DFT results

PBEsol+DMFT run on orthorhombic GaAlRh₂Y in Fmm2 finished: electronic specific heat coefficient C_el/T = 6.045 mJ/(mol K²)
PBEsol+DMFT run on orthorhombic Rh₂Ta in Cmcm finished: electronic specific heat coefficient C_el/T = 4.383 mJ/(mol K²)
r2SCAN meta-GGA run on rhombohedral trimagnesium dinitride (Mg₃N₂) in R3̄c finished: S_vib(50 K) = 1.5 J/(mol K), S_vib(100 K) = 10.0 J/(mol K), S_vib(200 K) = 42.0 J/(mol K), S_vib(298 K) = 75.0 J/(mol K), S_vib(600 K) = 149.0 J/(mol K), S_vib(1000 K) = 209.5 J/(mol K) [measured: Mg3N2 (Ia-3): standard entropy = 87.9 J/(mol K) (298 K)]
r2SCAN meta-GGA run on trigonal Pt₂MgCaSi₂ in P3̄m1 finished: convex hull distance ΔE_hull = 26 meV per atom, cohesive energy E_c = 4.99 eV/atom, DOS(E_F) = 0.35 per eV per atom, band-structure Sommerfeld coefficient γ_band = 4.98 mJ/(mol K²), ρ_calc = 7.83 g/cm³, heat of formation with spin-orbit effects included = -0.891 eV/atom
r2SCAN meta-GGA run on orthorhombic InY₂Ge₂ in Cmmm finished: convex hull distance ΔE_hull = 77 meV per atom, cohesive energy E_c = 4.41 eV/atom, DOS(E_F) = 0.36 per eV per atom, band-structure Sommerfeld coefficient γ_band = 4.25 mJ/(mol K²), ρ_calc = 6.20 g/cm³
r2SCAN meta-GGA run on CsCl-type LiAu in Pm-3m finished: convex hull distance ΔE_hull = 0.0 meV per atom, cohesive energy E_c = 3.03 eV/atom, DOS(E_F) = 0.22 per eV per atom, band-structure Sommerfeld coefficient γ_band = 1.04 mJ/(mol K²), ρ_calc = 11.44 g/cm³, heat of formation with spin-orbit effects included = -0.524 eV/atom
r2SCAN meta-GGA run on hexagonal GaPt in P6₃/mmc finished: convex hull distance ΔE_hull = 0.0 meV per atom, cohesive energy E_c = 4.97 eV/atom, DOS(E_F) = 0.23 per eV per atom, band-structure Sommerfeld coefficient γ_band = 1.08 mJ/(mol K²), ρ_calc = 13.04 g/cm³, heat of formation with spin-orbit effects included = -0.674 eV/atom [measured: GaPt (P213): formation enthalpy = -115 kJ/mol (by direct synthesis calorimetry)]
r2SCAN meta-GGA run on monoclinic strontium molybdate(VI) (SrMoO₄) in P2₁/c finished: S_vib(50 K) = 16.8 J/(mol K), S_vib(100 K) = 49.8 J/(mol K), S_vib(200 K) = 106.2 J/(mol K), S_vib(298 K) = 148.8 J/(mol K), S_vib(600 K) = 237.6 J/(mol K), S_vib(1000 K) = 309.6 J/(mol K) [measured: SrMoO4 (tetragonal, I41/a): standard entropy = 128.9 J/(mol K) (298 K)]
PBEsol, harmonic, at constant volume run on rhombohedral scandium monobromide (ScBr) in R3̄m finished: PBEsol harmonic phonon heat capacity C_V at 298 K = 47.6 J/(mol K)
r2SCAN meta-GGA run on cubic Al₄Cu₄La₃ in I4̄3m finished: convex hull distance ΔE_hull = 56 meV per atom, cohesive energy E_c = 4.15 eV/atom, DOS(E_F) = 0.58 per eV per atom, band-structure Sommerfeld coefficient γ_band = 15.0 mJ/(mol K²), ρ_calc = 5.68 g/cm³
PET-MAD, harmonic, at constant volume, on a structure that the potential relaxed and DFT didn't run on orthorhombic GeTaO₄ in Fmm2 finished: harmonic heat capacity at 298 K by a learned potential = 111.6 J/(mol K)
r2SCAN meta-GGA run on Zr8Fe2Zn in C2/m finished: convex hull distance ΔE_hull = 122 meV per atom, cohesive energy E_c = 5.11 eV/atom, DOS(E_F) = 0.80 per eV per atom, band-structure Sommerfeld coefficient γ_band = 20.9 mJ/(mol K²), ρ_calc = 6.83 g/cm³
r2SCAN meta-GGA run on monoclinic UTl₂Na₃S₆ in C2/m finished: convex hull distance ΔE_hull = 81 meV per atom, cohesive energy E_c = 3.65 eV/atom, DOS(E_F) = 0.20 per eV per atom, band-structure Sommerfeld coefficient γ_band = 5.8 mJ/(mol K²), ρ_calc = 5.22 g/cm³, heat of formation with spin-orbit effects included = -1.091 eV/atom
r2SCAN meta-GGA run on monoclinic WMgYNaO₆ in P2₁ finished: S_vib(50 K) = 10 J/(mol K), S_vib(100 K) = 42 J/(mol K), S_vib(200 K) = 121 J/(mol K), S_vib(298 K) = 189 J/(mol K), S_vib(600 K) = 339 J/(mol K), S_vib(1000 K) = 460 J/(mol K)
r2SCAN+rVV10 run on rhombohedral ZrPu₃Rb₄Se₈ in R3̄m finished: convex hull distance ΔE_hull = 12 meV per atom, cohesive energy E_c = 4.38 eV/atom, DOS(E_F) = 0.56 per eV per atom, band-structure Sommerfeld coefficient γ_band = 21.1 mJ/(mol K²), ρ_calc = 6.09 g/cm³, heat of formation with spin-orbit effects included = -1.730 eV/atom
r2SCAN+rVV10 run on hexagonal Ba₅Sb₃ in P6₃/mcm finished: S_vib(50 K) = 100.0 J/(mol K), S_vib(100 K) = 210.4 J/(mol K), S_vib(200 K) = 340.8 J/(mol K), S_vib(298 K) = 419.2 J/(mol K), S_vib(600 K) = 557.6 J/(mol K), S_vib(1000 K) = 659.2 J/(mol K)
r2SCAN meta-GGA run on cubic Be₂₆ULa in F432 finished: convex hull distance ΔE_hull = 0.0 meV per atom, cohesive energy E_c = 3.99 eV/atom, DOS(E_F) = 0.20 per eV per atom, band-structure Sommerfeld coefficient γ_band = 12.9 mJ/(mol K²), ρ_calc = 3.70 g/cm³, heat of formation with spin-orbit effects included = -0.133 eV/atom
PBEsol+DMFT run on tetragonal Ti₂Hf₂GeSi in P4mm finished: electronic specific heat coefficient C_el/T = 14.292 mJ/(mol K²)
r2SCAN meta-GGA run on rhombohedral dysprosium oxide fluoride (DyOF) finished: C_V at 50 K = 10.5 J/(mol K), C_V at 100 K = 28.5 J/(mol K), C_V at 200 K = 51.6 J/(mol K), C_V at 298 K = 62.1 J/(mol K), C_V at 600 K = 71.1 J/(mol K), C_V at 1000 K = 73.5 J/(mol K)
PBEsol+DMFT run on ZrTiSi4 in Pmma finished: electronic specific heat coefficient C_el/T = 3.618 mJ/(mol K²)
r2SCAN meta-GGA run on Sc4Ni2PdIn in R-3m finished: convex hull distance ΔE_hull = 75 meV per atom, cohesive energy E_c = 4.53 eV/atom, DOS(E_F) = 0.55 per eV per atom, band-structure Sommerfeld coefficient γ_band = 10.32 mJ/(mol K²), ρ_calc = 6.01 g/cm³
r2SCAN meta-GGA run on monoclinic AuCuSr₃ in C2/m finished: convex hull distance ΔE_hull = 64 meV per atom, cohesive energy E_c = 2.86 eV/atom, DOS(E_F) = 0.69 per eV per atom, band-structure Sommerfeld coefficient γ_band = 8.15 mJ/(mol K²), ρ_calc = 5.15 g/cm³, heat of formation with spin-orbit effects included = -0.322 eV/atom
r2SCAN meta-GGA run on orthorhombic AuPtSr in Imma finished: convex hull distance ΔE_hull = 68 meV per atom, cohesive energy E_c = 4.43 eV/atom, DOS(E_F) = 0.24 per eV per atom, band-structure Sommerfeld coefficient γ_band = 1.74 mJ/(mol K²), ρ_calc = 12.57 g/cm³, heat of formation with spin-orbit effects included = -0.788 eV/atom
r2SCAN meta-GGA run on tetragonal Rh₄SrGe₆ in I4̄2m finished: convex hull distance ΔE_hull = 35 meV per atom, cohesive energy E_c = 4.81 eV/atom, DOS(E_F) = 0.20 per eV per atom, band-structure Sommerfeld coefficient γ_band = 5.2 mJ/(mol K²), ρ_calc = 7.89 g/cm³